compound	space group	functional	bulk modulus [GPa]	experiment
AuNbS<sub>3</sub>	P2<sub>1</sub>/m	r2SCAN+rVV10	51	-
K2NiF4-type barium orthostannate	-	DFT-r2SCAN	110	-
La6Mg5Bi	Cmmm	DFT-r2SCAN	38	-
KRh2As2	I4/mmm	DFT-r2SCAN	53	-
calcium metatantalate	C2/m	DFT-r2SCAN	108	-
Ba<sub>7</sub>Hf<sub>4</sub>O<sub>13</sub>	I4/mmm	DFT-r2SCAN	66	-
LaFeNiSi<sub>2</sub>	I-4m2	MACE-MPA-0 (machine-learned potential)	106	-
lithium carbide	Cmce	DFT-r2SCAN	42	Li2C2 (Immm): bulk modulus = 39 GPa (powder, synchrotron XRD in a diamond anvil cell)
La3Sc	I4/mmm	DFT-r2SCAN	30	-
Cu2Ga2STe3	C2	DFT-PBEsol	62	-
RbNa<sub>2</sub>Ag<sub>3</sub>Sb<sub>2</sub>	R-3m	r2SCAN+rVV10	28	-
Sc<sub>5</sub>Ru<sub>4</sub>Pt	P4/mmm	DFT-r2SCAN	153	-
Ti<sub>6</sub>CS<sub>2</sub>	C2/m	DFT-r2SCAN	160	-
WV<sub>3</sub>C<sub>2</sub>N<sub>2</sub>	P-6m2	PET-OMat-S (machine-learned potential)	312	-
ordered Cd<sub>0.25</sub>Zn<sub>0.75</sub>S	P-43m	DFT-r2SCAN	73	-
LiEuSn	P-6m2	DFT-r2SCAN	35	-